Laboratory data

Researchers measured Zr5Sb3Cu (Hf5Sn3Cu type, P63/mcm, Z = 2) and found that its cell volume is 364.3 Å³, or 20.24 Å³ per atom.
Researchers measured Cs2NaFeCl6 (Fm-3m, 40 atoms per cell, X-ray powder diffraction) and found that its cell volume is 1103 Å³, or 27.58 Å³ per atom.
Researchers measured NaTa3O8 (Ibam, Z = 4, diffraction) and found that its cell volume is 530.4 Å³, or 11.05 Å³ per atom.
When SnO (tetragonal, PbO type, P4/nmm, 4 atoms per cell, X-ray powder diffraction) is measured, the cell volume is 69.87 Å³, or 17.47 Å³ per atom.
Researchers measured Rb2GaSb2 (Pnma, 40 atoms per cell, diffraction) and found that its cell volume is 1544 Å³, or 38.61 Å³ per atom.
Researchers measured BiOCl (bismoclite, P4/nmm, Z = 2) and found that its cell volume is 111.5 Å³, or 18.59 Å³ per atom.
When HoCu2Si2 (ThCr2Si2 type, I4/mmm, Z = 2, powder, 300 K, X-ray diffraction) is measured, the cell volume is 155.6 Å³, or 15.56 Å³ per atom.
Researchers measured PuSb (Fm-3m, 8 atoms per cell, diffraction) and found that its cell volume is 241.2 Å³, or 30.15 Å³ per atom.
Researchers measured Ru (hcp, P63/mmc, 2 atoms per cell, 298 K) and found that its cell volume is 27.11 Å³, or 13.55 Å³ per atom.
When Sr5Si3 (I4cm, 32 atoms per cell, diffraction) is measured, the cell volume is 1018 Å³, or 31.81 Å³ per atom.
Researchers measured ScAs (NaCl type, Fm-3m, Z = 4, 298 K) and found that its cell volume is 163.1 Å³, or 20.39 Å³ per atom.
When Ba2ScReO6 (Fm-3m, Z = 4) is measured, the cell volume is 543.9 Å³, or 13.60 Å³ per atom.
When BaHfS3 (Pnma, 20 atoms per cell, powder X-ray diffraction) is measured, the cell volume is 487.7 Å³, or 24.39 Å³ per atom.
Researchers measured Cs3MnCl5 (Cs3CoCl5 type, I4/mcm, 36 atoms per cell, X-ray diffraction) and found that its cell volume is 1270 Å³, or 35.27 Å³ per atom.
Researchers measured Pr2Re3Si5 (tetragonal U2Mn3Si5-type, P4/mnc, 40 atoms per cell, 300 K, powder XRD) and found that its cell volume is 687.4 Å³, or 17.18 Å³ per atom.
When Li2NiO2 (P-3m1, Z = 1, powder neutron diffraction) is measured, the cell volume is 42.07 Å³, or 8.41 Å³ per atom.
When TeS7Cl2 (Pnma, 40 atoms per cell, diffraction) is measured, the cell volume is 1060 Å³, or 26.49 Å³ per atom.
Researchers measured GdF3 (orthorhombic beta-YF3 type, Pnma, Z = 4, single crystal, 293 K, Pnma setting, single-crystal XRD) and found that its cell volume is 201.6 Å³, or 12.60 Å³ per atom.
When KCoO2 (P4/nmm, 8 atoms per cell, diffraction) is measured, the cell volume is 114.9 Å³, or 14.36 Å³ per atom.
Researchers measured MnO (NaCl type, Fm-3m, 8 atoms per cell, 298 K) and found that its cell volume is 87.2 Å³, or 10.90 Å³ per atom.
When LiCoO2 (R-3m, hexagonal axes, Z = 3, powder X-ray diffraction) is measured, the cell volume is 96.69 Å³, or 8.06 Å³ per atom.
Researchers measured Na3VS4 (tetragonal Na3[VS4], P-421c, Z = 8, 130 K, single crystal XRD) and found that its cell volume is 1428 Å³, or 22.32 Å³ per atom.
When Ca (β, bcc, Im-3m, 2 atoms per cell, above 443 C) is measured, the cell volume is 89.92 Å³, or 44.96 Å³ per atom.
When Mn6P4H2O17 (Cc, Z = 4, diffraction) is measured, the cell volume is 1322 Å³, or 11.39 Å³ per atom.
When YbCr2Al20 (CeCr2Al20 type, Fd-3m, Z = 8, powder X-ray diffraction) is measured, the cell volume is 3015 Å³, or 16.39 Å³ per atom.
When Cu2H3C3I2N3 (Cmc21, Z = 4, 150 K, diffraction) is measured, the cell volume is 821.3 Å³, or 15.79 Å³ per atom.
Researchers measured FeV2O4 (cubic spinel, Fd-3m, Z = 8, 298 K) and found that its cell volume is 604.2 Å³, or 10.79 Å³ per atom.
Researchers measured CdGeP2 (tetragonal, I-42d, Z = 4) and found that its cell volume is 355.3 Å³, or 22.21 Å³ per atom.
When Sn4B3Ir7 (P63/m, 28 atoms per cell, diffraction) is measured, the cell volume is 418.8 Å³, or 14.96 Å³ per atom.
When BaFe12O19 (M-type hexagonal, P63/mmc, Z = 2) is measured, the cell volume is 697.4 Å³, or 10.90 Å³ per atom.
Researchers measured PbGe4O9 (α, P321, Z = 3) and found that its cell volume is 536.8 Å³, or 12.78 Å³ per atom.
Researchers measured C5H8ON2SIBr (P-1, Z = 2, 294 K, diffraction) and found that its cell volume is 509.6 Å³, or 13.41 Å³ per atom.